First-principles data

* RbLiMnTe2 (I-4m2, No. 119): r2SCAN+rVV10 density 4.44 g/cm³, energy above competing phases -24 meV/atom, cohesive energy 3.24 eV/atom
* SnSi2CGe2 (Imm2): DFT (PBEsol) formation energy 0.36 eV/atom
* CsSnBr3 (P4/mbm): HSE06 hybrid DFT calculated least direct gap 0.92 eV
* CrI2 (I4_1/amd, No. 141): r2SCAN+rVV10 largest atomic moment 3.67 μB, magnetisation 0.00 T; vs observed: CrI2 (Cmc21): ordered moment 2.95 μB (for Cr, 8 K, time-of-flight neutron powder diffraction)